| formula | symmetry | system | theory | remark | result | experiment |
|---|---|---|---|---|---|---|
| PrV2O6(IO3) | Pbcm | - | DFT-r2SCAN | - | hole eff. mass (b direction) 2.7 m0; a-axis hole mass m_h,a 10 m0; c-axis hole effective mass 12 m0 | - |
| SrCu6As4 | I4/mmm | (103) surface plane | DFT-r2SCAN | - | surface energy γ 0.59 J/m2 | - |
| In6GaAlN8 | P3m1 | neutral N vacancy (site 3 of 4), 32-atom cell | DFT-r2SCAN | - | calculated largest gap near E_F 1.302 eV; calculated energy gap between occupied and unoccupied states 0.000 eV | - |
| Ba6Se3Te2S | C2/m | - | DFT-HSE06 | - | avg. distance from Te to its 6 NNs 3.425 Å; avg. distance from S to its 6 NNs 3.267 Å | - |
| Ti8Nb2Rh | C2/m | - | DFT-r2SCAN | metallic, and in good metals electrons carry most of the heat | B/G 2.99; longitudinal elastic wave velocity (v_l) 5.58 km/s; v_t 2.68 km/s; v_m 3.02 km/s; Debye temperature 350 K; theoretical minimum κ_L 0.93 W/m-K | - |
| CdTe | Pnma | (110) surface, 7.9 Å film | sX-LDA | - | calculated smallest direct gap 1.800 eV | bulk CdTe (F-43m): band gap = 1.4 eV (298 K, direct) |
| yavapaiite-type BaGe(PO4)2 | - | vacancy on the oxygen sublattice (VO), site 4i at 0.32 0 0.88 | r2SCAN with HSE06 band edges | further charges may be stable | ε(0/+2) − E_v 2.70 eV; E_c − ε(0/+2) 3.84 eV | - |
| WO3 | P-42_1m | -0.8% uniaxial strain along [001] | LAK | doubtful | electron band mass 0.41 m0 | unstrained WO3 (P21/c): electron mass = 0.9 m_e (298 K, approximate value) |
| NiSc2SnO6 | R3 | - | DFT-HSE06 | - | largest magnitude of the magnetisation integrated over one Ni-centred atomic sphere 1.72 μB | - |
| body-centered cubic Nb (111)/hexagonal MnTe (0001) interface | - | - | r2SCAN+rVV10 | this method failed a lab check: work of separation | interface separation energy 2.44 J/m2 | - |
| Hf5MoFe4 | P4/mmm | - | DFT-r2SCAN | - | number of electrons in occupied 5d states per Hf atom 3.1; Hf 5d-band center vs. E_F (occupied states) -2.11 eV; number of electrons in occupied 4d states per Mo atom 5.4; Mo 4d-band center vs. E_F (occupied states) -1.68 eV; number of electrons in occupied 3d states per Fe atom 6.9; Fe 3d-band center vs. E_F (occupied states) -1.49 eV | - |
| epsilon-InSe | - | - | r2SCAN+D3(BJ) | - | heat of formation -0.67 eV per atom | InSe (R3m): formation enthalpy = -118 kJ/mol, or -0.611 eV per atom (at 298 K) |